Calculated properties

## PtCu3 (No. 221)
r2SCAN results
unit cell dimension a: 3.690 Å
lab value: a = 3.68 Å (cP4)

## ZrW2O8 (No. 198)
r²SCANh results
unit cell dimension a: 9.190 Å
lab value: a = 9.158 Å (cubic)

## α-Cs3Sb2Cl9 (No. 150)
RPBE results
unit cell dimension a: 8.199 Å
lattice constant c: 9.834 Å
lab value: a = 7.633, c = 9.345 Å (diffraction)

## URu2Si2 (No. 12), Zr replacing U, on 1 of 6 sublattice sites
PBEsol results
unit cell dimension a: 5.782 Å
lattice constant b: 9.450 Å
lattice constant c: 4.089 Å
⟨d⟩ from the doped site to its 18 NNs: 3.166 Å
relative change in volume per atom: -0.756 %

## MgHg4STe4 (Imm2)
r2SCAN results
unit cell dimension a: 4.551 Å
lattice constant b: 4.574 Å
lattice constant c: 31.52 Å
volumetric mass density: 6.929 g/cm3
average nearest-neighbour interatomic distance: 2.741 Å

## Pb3SnS3Se (No. 160)
r2SCAN results
unit cell dimension a: 4.232 Å
lattice constant c: 41.48 Å
volumetric mass density: 7.090 g/cm3
average nearest-neighbour interatomic distance: 2.967 Å

## CsCl-type FeAl
PBEsol results
unit cell dimension a: 2.845 Å
volumetric mass density: 5.971 g/cm3
average nearest-neighbour interatomic distance: 2.464 Å
shortest Al–neighbor distance in the first coordination shell: 2.464 Å
d_max from Al to its first coordination shell: 2.464 Å
lab value: a = 2.909 Å (CsCl type), density = 5.56 g/cm³

## Mg2Zn3S4Te (No. 160)
r2SCAN results
unit cell dimension a: 3.975 Å
lattice constant c: 49.54 Å
volumetric mass density: 3.679 g/cm3
average nearest-neighbour interatomic distance: 2.395 Å